orthorhombic Cs3WSbTe3 (Pnma) by HSE06 → theoretical band gap 1.29 eV
FrRbNaSb (P-3m1) by HSE06 → theoretical band gap 0.78 eV
orthorhombic CuZn3Ga (Cmcm) by r²SCAN → theoretical band gap 0.00 eV
orthorhombic K3NaS2 (Ibam) by HSE06 → theoretical band gap 3.37 eV
monoclinic NpHBr6 (C2/m) by HSE06 → theoretical band gap 1.71 eV
rhombohedral perovskite cesium germanium triiodide by r2SCAN+D4 → theoretical band gap 1.01 eV [measured: band gap 1.6 eV]
orthorhombic Li2HgSiSe2Te2 (Fmm2), +2.4% [010]/[100] shear strain by mBJ → theoretical band gap 1.22 eV
NbCo4Pt (F-43m), -1.5% biaxial strain in the (001) plane by LDA → theoretical band gap 0.00 eV
MnCo2Ga3 (P4/mmm), on the lattice of MnCo2Al3 by HSEsol → theoretical band gap 0.00 eV
NaAsF6 (Fm-3m) by HSE06 → theoretical band gap 8.11 eV
FeNi4Zn2Sn (P4/mmm) by HSE06 (remark: not the ground state) → theoretical band gap 0.00 eV
monoclinic ZnSnF4 (C2) by G0W0 with spin-orbit coupling → theoretical band gap 6.04 eV
trigonal CdHgZnTe3 (P3m1) by vdW-DF-cx (remark: doubtful: the gap is so narrow that the bands may be crossed or inverted) → theoretical band gap 0.04 eV
orthorhombic RhCu3 (Pmm2) by HISS → theoretical band gap 0.00 eV
rhombohedral Li2MoBr6 (R-3) by HSE06 → theoretical band gap 0.96 eV
tetragonal Ba2PdZn3Sn4 (P-4m2) by r²SCAN → theoretical band gap 0.00 eV
CdGa4Bi4S (R3m) by HSE06 → theoretical band gap 0.00 eV
monoclinic Tl3CrSn2Te6 (C2/m) by HSE06 → theoretical band gap 0.00 eV
tetragonal MnCo4Ga5 (P4/mmm) by r²SCAN → theoretical band gap 0.00 eV
trigonal SrThCu2Ge2 (P-3m1) by r²SCAN → theoretical band gap 0.00 eV
La2IrO6 (P21/c) by HSE06 → theoretical band gap 2.00 eV
triclinic Mg3HgZn2S6 (P1), Cm-ordered, unlike-pair fraction 33% by GW (G0W0 from r2SCAN) → theoretical band gap 3.15 eV
orthorhombic SnSSe (Pccm) by r2SCANh → theoretical band gap 2.54 eV [measured: SnSSe (alloy, P-3m1): band gap 1.59 eV (nanostructure, diffuse reflectance)]
monoclinic Na3Mn2Se4 (C2/c) by r2SCAN+rVV10 → theoretical band gap 0.37 eV